{"formula": "Na2Te (antifluorite, Fm-3m, 12 atoms per cell)", "source": "lab-measured", "unit cell volume [Å³]": 391.3}
{"formula": "GdNi9In2 (P4/mbm, Z = 2)", "source": "lab-measured", "unit cell volume [Å³]": 327.6}